Computed values

- lithium gallium selenide (LiGaSe<sub>2</sub>) (space group P-4m2): GGA-PBEsol elastic stiffness constant C<sub>33</sub> 55.01 GPa, elastic stiffness constant C<sub>44</sub> 15.93 GPa, ν<sub>VRH</sub> 0.319, speed of sound (longitudinal, polycrystalline) 3.864 km/s, transverse sound velocity v<sub>t</sub> of the polycrystalline aggregate 1.991 km/s, Debye temperature (elastic) 234.4 K
- chalcopyrite copper gallium telluride (space group I-42d): LDA elastic stiffness constant C<sub>33</sub> 86.1 GPa, elastic stiffness constant C<sub>44</sub> 38.7 GPa, elastic stiffness constant C<sub>66</sub> 39.4 GPa
- RbSbTe2 (space group R-3m): GGA-PBEsol elastic stiffness constant C<sub>33</sub> 47.68 GPa, elastic stiffness constant C<sub>44</sub> 18.89 GPa, ν<sub>VRH</sub> 0.266, speed of sound (longitudinal, polycrystalline) 3.061 km/s, transverse sound velocity v<sub>t</sub> of the polycrystalline aggregate 1.729 km/s, Debye temperature (elastic) 172.8 K
- SbTe<sub>2</sub>Y<sub>3</sub> (space group P-3m1): GGA-PBEsol elastic stiffness constant C<sub>33</sub> 87.63 GPa, elastic stiffness constant C<sub>44</sub> 56.46 GPa, intraband plasma frequency ω<sub>p</sub> (isotropic average) 4.899 eV, ω<sub>p</sub> (basal plane) 4.959 eV, ω<sub>p</sub> ∥ c 4.776 eV, ⟨ρλ⟩ (orientational average) 15.31 10⁻¹⁶ Ω m²
- CuIn<sub>3</sub>La (space group I4mm): GGA-PBEsol elastic stiffness constant C<sub>33</sub> 96.20 GPa, elastic stiffness constant C<sub>44</sub> 39.45 GPa, intraband plasma frequency ω<sub>p</sub> (isotropic average) 4.231 eV, ω<sub>p</sub> (basal plane) 4.563 eV, ω<sub>p</sub> ∥ c 3.472 eV, ⟨ρλ⟩ (orientational average) 19.73 10⁻¹⁶ Ω m²
- La4Al3 (space group R-3): GGA-PBEsol elastic stiffness constant C<sub>33</sub> 101.0 GPa, elastic stiffness constant C<sub>44</sub> 12.05 GPa, ν<sub>VRH</sub> 0.343, speed of sound (longitudinal, polycrystalline) 3.639 km/s, transverse sound velocity v<sub>t</sub> of the polycrystalline aggregate 1.777 km/s, Debye temperature (elastic) 198.0 K
- HfN<sub>2</sub>NbZr (space group R3m): GGA-PBEsol elastic stiffness constant C<sub>33</sub> 414.6 GPa, elastic stiffness constant C<sub>44</sub> 132.5 GPa, intraband plasma frequency ω<sub>p</sub> (isotropic average) 4.795 eV, ω<sub>p</sub> (basal plane) 3.910 eV, ω<sub>p</sub> ∥ c 6.195 eV, ⟨ρλ⟩ (orientational average) 13.03 10⁻¹⁶ Ω m²
- spinel zinc thiochromite: r2SCANh elastic stiffness constant C<sub>33</sub> 148 GPa, elastic stiffness constant C<sub>44</sub> 58.1 GPa, elastic stiffness constant C<sub>66</sub> 58.1 GPa
- cubic diamond (carbon): revTPSS elastic stiffness constant C<sub>33</sub> 1053 GPa, elastic stiffness constant C<sub>44</sub> 565 GPa, elastic stiffness constant C<sub>66</sub> 565 GPa; vs observed: C44 550 GPa (diamond, single crystal, 298 K)
- Al<sub>3</sub>CoCuNi (space group P3m1): GGA-PBEsol elastic stiffness constant C<sub>33</sub> 317.8 GPa, elastic stiffness constant C<sub>44</sub> 65.49 GPa, intraband plasma frequency ω<sub>p</sub> (isotropic average) 4.971 eV, ω<sub>p</sub> (basal plane) 5.121 eV, ω<sub>p</sub> ∥ c 4.656 eV, ⟨ρλ⟩ (orientational average) 11.56 10⁻¹⁶ Ω m²
- Ga<sub>2</sub>Ta<sub>3</sub> (space group P4/mbm): GGA-PBEsol elastic stiffness constant C<sub>33</sub> 301.1 GPa, elastic stiffness constant C<sub>44</sub> 151.2 GPa, ν<sub>VRH</sub> 0.252, speed of sound (longitudinal, polycrystalline) 5.090 km/s, transverse sound velocity v<sub>t</sub> of the polycrystalline aggregate 2.932 km/s, Debye temperature (elastic) 383.0 K
- europium hexaboride (EuB<sub>6</sub>) (space group Pm-3m): r2SCAN+D4 elastic stiffness constant C<sub>33</sub> 463 GPa, elastic stiffness constant C<sub>44</sub> 74.0 GPa, elastic stiffness constant C<sub>66</sub> 74.0 GPa; vs observed: C44 60 GPa (single crystal, 200 K, ultrasonic)
- B2 AgLa: BLYP elastic stiffness constant C<sub>33</sub> 60.9 GPa, elastic stiffness constant C<sub>44</sub> 17.4 GPa, elastic stiffness constant C<sub>66</sub> 17.4 GPa; vs observed: C44 20.9 GPa (270 K, elastic constant measurement)
- Cu<sub>3</sub>Mo<sub>3</sub>Ru<sub>2</sub> (space group R32): r²SCAN elastic stiffness constant C<sub>33</sub> 298.6 GPa, elastic stiffness constant C<sub>44</sub> 67.87 GPa, ν<sub>VRH</sub> 0.344, speed of sound (longitudinal, polycrystalline) 5.649 km/s, transverse sound velocity v<sub>t</sub> of the polycrystalline aggregate 2.752 km/s, Debye temperature (elastic) 383.4 K
- B<sub>2</sub>MgNi<sub>2</sub> (space group I4/mmm): GGA-PBEsol elastic stiffness constant C<sub>33</sub> 328.2 GPa, elastic stiffness constant C<sub>44</sub> 97.37 GPa, ν<sub>VRH</sub> 0.299, speed of sound (longitudinal, polycrystalline) 7.539 km/s, transverse sound velocity v<sub>t</sub> of the polycrystalline aggregate 4.038 km/s, Debye temperature (elastic) 629.0 K
- B2 NiAl (space group Pm-3m): PBE+D3 elastic stiffness constant C<sub>33</sub> 227 GPa, elastic stiffness constant C<sub>44</sub> 132 GPa, elastic stiffness constant C<sub>66</sub> 132 GPa; vs observed: C44 112 GPa (B2, single crystal, 298 K)